{"compound": "GdZnAsO", "space_group": "P4/nmm", "method": "r2SCAN meta-GGA", "E_hull [meV per atom]": 0.0, "atomization energy per atom [eV/atom]": 4.80, "volumetric mass density [g/cc]": 7.42}
{"compound": "monoclinic Li₆I₅Br", "space_group": "C2/m", "method": "r2SCAN+rVV10", "E_hull [meV per atom]": 9, "atomization energy per atom [eV/atom]": 2.96, "volumetric mass density [g/cc]": 4.10, "formation energy with SOC [eV/atom]": -1.405}
{"compound": "CeTa4O12", "space_group": "I4/mmm", "method": "r2SCAN meta-GGA", "E_hull [meV per atom]": 49, "atomization energy per atom [eV/atom]": 7.26, "volumetric mass density [g/cc]": 7.53, "formation energy with SOC [eV/atom]": -3.149}
{"compound": "monoclinic CeK₃Sb₂Te₆", "space_group": "C2/m", "method": "r2SCAN+rVV10", "E_hull [meV per atom]": 8, "atomization energy per atom [eV/atom]": 3.26, "volumetric mass density [g/cc]": 4.86, "formation energy with SOC [eV/atom]": -0.941}
{"compound": "K4NpO2(SO4)2Cl", "space_group": "P2/c", "method": "r2SCAN meta-GGA", "E_hull [meV per atom]": 0.0, "atomization energy per atom [eV/atom]": 4.69, "volumetric mass density [g/cc]": 3.40, "formation energy with SOC [eV/atom]": -2.276}
{"compound": "tetragonal Cu₂PbCaF₈", "space_group": "I4̄", "method": "r2SCAN+U", "E_hull [meV per atom]": 77, "volumetric mass density [g/cc]": 5.27, "formation energy with SOC [eV/atom]": -2.554}
{"compound": "monoclinic C₁₀H₁₂MnN₂O₈S₂", "space_group": "P2₁/c", "method": "r2SCAN+rVV10", "E_hull [meV per atom]": 204, "atomization energy per atom [eV/atom]": 4.77, "volumetric mass density [g/cc]": 1.97}
{"compound": "tetragonal CuK₂IBr₆", "space_group": "I4/mmm", "method": "r2SCAN+rVV10", "E_hull [meV per atom]": 94, "atomization energy per atom [eV/atom]": 2.49, "volumetric mass density [g/cc]": 3.69, "formation energy with SOC [eV/atom]": -0.860}
{"compound": "rhombohedral PbFrAs", "space_group": "R3m", "method": "r2SCAN+rVV10", "E_hull [meV per atom]": 0.0, "volumetric mass density [g/cc]": 7.34, "formation energy with SOC [eV/atom]": -0.426}
{"compound": "Y2MgCoO6", "space_group": "P21/c", "method": "r2SCAN+U", "E_hull [meV per atom]": 16, "volumetric mass density [g/cc]": 5.54}
{"compound": "monoclinic UNa₅S₅", "space_group": "C2/m", "method": "r2SCAN meta-GGA", "E_hull [meV per atom]": 11, "atomization energy per atom [eV/atom]": 3.83, "volumetric mass density [g/cc]": 3.18, "formation energy with SOC [eV/atom]": -1.505}
{"compound": "orthorhombic YbNdS₃", "space_group": "Cmcm", "method": "r2SCAN meta-GGA", "remark": "Two compounds that might be among its lowest competing phases, NdYb3S6 (from the Materials Project, space group P2_1/m, with 20 atoms in its primitive cell) and Nd4Yb11S22 (structure by analogy, space group C2/m, with 37 atoms in its primitive cell), went uncalculated, so the energy above the hull may be too low; One structure of this formula that might lie lower, NdYbS3 (structure by analogy, space group P2_1/m, with 40 atoms in its primitive cell), went uncalculated, so the energy above the hull may be too low", "E_hull [meV per atom]": 19}
{"compound": "Sr2YTaO6", "space_group": "P21/c", "method": "r2SCAN meta-GGA", "E_hull [meV per atom]": 0.0, "atomization energy per atom [eV/atom]": 6.74, "volumetric mass density [g/cc]": 6.38, "formation energy with SOC [eV/atom]": -3.469}
{"compound": "tetragonal RbCsH₂", "space_group": "P4/mmm", "method": "r2SCAN+rVV10", "E_hull [meV per atom]": 17, "atomization energy per atom [eV/atom]": 1.84, "volumetric mass density [g/cc]": 3.15}
{"compound": "orthorhombic Al₂YbSe₄", "space_group": "Cccm", "method": "r2SCAN meta-GGA", "E_hull [meV per atom]": 5, "atomization energy per atom [eV/atom]": 4.12, "volumetric mass density [g/cc]": 5.14, "formation energy with SOC [eV/atom]": -1.341}
{"compound": "monoclinic URb₂I₄Cl₂", "space_group": "C2/m", "method": "r2SCAN+U", "E_hull [meV per atom]": 13, "volumetric mass density [g/cc]": 4.41}